| crystal | symmetry | system | lab value | functional | result |
|---|---|---|---|---|---|
| AgO₄Se | C2/c | for T = 300 K | - | r2SCAN | median phonon group velocity (heat-carrying modes, κ_max direction) 1.9 km/s; median relaxation time τ of the heat carriers in the direction of maximum thermal conductivity 9.3 ps |
| Bi₄CoFe₃O₁₂ | P1 | - | - | HSE06 | computed Eg (with SOC) 2.90 eV |
| InSb | Pbam | - | InSb (F-43m): bulk modulus 48.1 GPa (single crystal, 0 K, ultrasonic pulses) | r²SCAN+rVV10 | incompressibility 28 GPa |
| Bi₂Rb₃Se₆Tl | C2/m | - | - | r²SCAN+rVV10 | number of electrons in occupied 4p states per Rb atom 6.0; normalized first moment of the occupied Rb 4p projected density of states about the VBM -10.65 eV; number of electrons in occupied 6s states per Tl atom 1.2; normalized first moment of the occupied Tl 6s projected density of states about the VBM -5.59 eV; number of electrons in occupied 6p states per Tl atom 1.5; number of electrons in occupied 6s states per Bi atom 2.0 |